tantalum aluminum carbide (Ta₄AlC₃) (P6₃/mmc, #194) | r²SCAN | ΔEf: -0.66 eV/atom
intermetallic Li₄AuCu₃ (Pmm2, #25) | LDA | ΔEf: -0.04 eV/atom
TiMo₂AlC₂ MAX phase | r2SCAN-L (remark: doubtful: it includes the strain energy of another functional's geometry) | ΔEf: -0.54 eV/atom
CrMnFeSb (F-43m) | r²SCAN | ΔEf: 0.07 eV/atom
SrMoON2 (Pmc21) | r²SCAN | ΔEf: -1.44 eV/atom
titanium tantalum carbide (TiTa₂C₂) (Immm, #71) | GGA-PBEsol | ΔEf: -0.72 eV/atom
AgNCO (Cm, #8) | rVV10 | ΔEf: -0.29 eV/atom
RuIrNiAl3 (P4mm) | SevenNet-l3i5 (machine-learned potential) | ΔEf: -0.79 eV/atom
NaInO2 (R-3m) | TPSS (remark: doubtful: it includes the strain energy of another functional's geometry) | ΔEf: -1.69 eV/atom
K2Ho2PaS6 (C2/m) | r2SCAN+rVV10 | ΔEf: -2.11 eV/atom
intermetallic RuCu₃Al₄ (P4/mmm, #123) | r²SCAN | ΔEf: -0.38 eV/atom
zirconium silicide (ZrSi) (Fm3̄m, #225) | RPA@r2SCAN | ΔEf: -0.65 eV/atom; vs experiment: ZrSi (orthorhombic): formation enthalpy = -35.4 kcal/mol, or -0.768 eV/atom
L21 Ni₂TaAl | r2SCAN, corrected for spin-orbit coupling | ΔEf: -0.47 eV/atom
platinum selenide (PtSe) (R3̄m, #166) | rev-vdW-DF2 | ΔEf: -0.27 eV/atom
intermetallic Ta₄NbV₃Fe₄ (P2/m, #10) | LDA (remark: doubtful: it includes the strain energy of another functional's geometry) | ΔEf: -0.20 eV/atom
SiAsSe (Pnna) | r2SCAN+rVV10 | ΔEf: -0.31 eV/atom
intermetallic Ta₄Nb₄Pd (I4/mmm, #139) | r²SCAN | ΔEf: -0.11 eV/atom
lithium uranium fluoride (LiUF₄) (C2/c, #15) | r2SCAN+U | ΔEf: -3.70 eV/atom
intermetallic VNiGa (P6̄2m, #189) | r²SCAN | ΔEf: -0.28 eV/atom
intermetallic Fe₅Rh₃ (Im3̄m, #229) | r²SCAN | ΔEf: -0.21 eV/atom
TlIn3 (P4/mmm) | r²SCAN | ΔEf: 0.01 eV/atom
intermetallic Pd₅AuBi (P4/mmm, #123) | r²SCAN | ΔEf: -0.14 eV/atom
GeMo₂O₇ (P2₁/c, #14) | r2SCAN+rVV10 | ΔEf: -2.02 eV/atom
intermetallic CeGa₂ (P6/mmm, #191) | r²SCAN | ΔEf: -0.72 eV/atom; vs experiment: formation enthalpy = -213.3 kJ/mol (high-temperature direct synthesis calorimetry)